tetragonal ordered Ge0.5Si0.5O2 [#82] was studied in LDA+U, where its calculated smallest direct gap equals 4.964 eV.
The (100) surface plane of tetragonal NbTiO4 [#119] (7.8 Å film) was studied in DFT (PBEsol), where its net moment equals 0.00 μB/atom.
AgHg3Te3I [Amm2] was studied in r2SCAN meta-GGA, where its density equals 7.08 g/cm³, its energy above competing phases equals 14 meV/atom, its cohesive energy equals 1.76 eV/atom and its states at Fermi level equals 0.00 per eV per atom.
rhombohedral Al4Rh7Ti2 [#166] was studied in r2SCAN meta-GGA, where its net moment equals 0.00 μB/atom.
Within r2SCAN meta-GGA, Ca2PdCuAs2 [P-6m2] is found to have a volume of 20.7 Å³/atom.
As measured, TaC (Fm-3m) at ambient pressure has a volume of 11.04 Å³/atom (diffraction). Within PET-OMAD-S (machine-learned potential), rock salt tantalum monocarbide (at 5 GPa) is found to have a volume of 10.8 Å³/atom.
monoclinic ordered Rb0.5Na0.5N3 [#15] was studied in r2SCAN meta-GGA, where its density equals 2.24 g/cm³, its energy above competing phases equals 24 meV/atom and its cohesive energy equals 3.95 eV/atom.
hexagonal MnMoP [#189] was studied in PBEsol, quasi-harmonic to first order, where its mean linear thermal expansion at 300 K by PBEsol equals 7.3 10⁻⁶/K, its mean linear thermal expansion from 300 to 1000 K by PBEsol equals 8.2 10⁻⁶/K, its mean Grüneisen parameter at 300 K by PBEsol equals 2.03 and its thermal pressure coefficient at 300 K by PBEsol equals 6.24 MPa/K.
An atomically thin sheet of monoclinic Sn2HfS6 [#12] (1 layer) was studied in DFT (PBE), where its calculated band gap equals 1.03 eV.
Within DD-r2SCANH with spin-orbit coupling, tetragonal calcium lanthanum sulphide (CaLa2S4) [#122] is found to have an excess of the least direct gap over the band gap by DD-r2SCANH of 0.00 eV.
Within r2SCAN meta-GGA, trigonal Co2Gd2Ba3O10 [#150] is found to have a density of 5.09 g/cm³, an energy above competing phases of 118 meV/atom and a cohesive energy of 5.58 eV/atom.
When FeSi (P213) is measured, the band gap is 0.05 eV (B20 (ε)). B20 iron monosilicide was studied in GW (G0W0 from PBE) (remark: doubtful), where its calculated band gap equals 0.18 eV.
Within r2SCAN meta-GGA, orthorhombic RhMgAs [#62] is found to have a net moment of 0.00 μB/atom.
Within r2SCAN+U, triclinic Mn3SbO6 [#1] is found to have a largest atomic moment of 4.15 μB, a magnetisation of 0.41 T and a lead of parallel spins over the best other order of -21.7 meV per magnetic atom.
cubic Pt4DyNa [#216] was studied in DFT (PBE), where its density equals 14.49 g/cm³, its energy above competing phases equals -51 meV/atom and its states at Fermi level equals 0.91 per eV per atom.
AuGaAl [F-43m] was studied in DFT (PBEsol), where its calculated band gap equals 0.00 eV.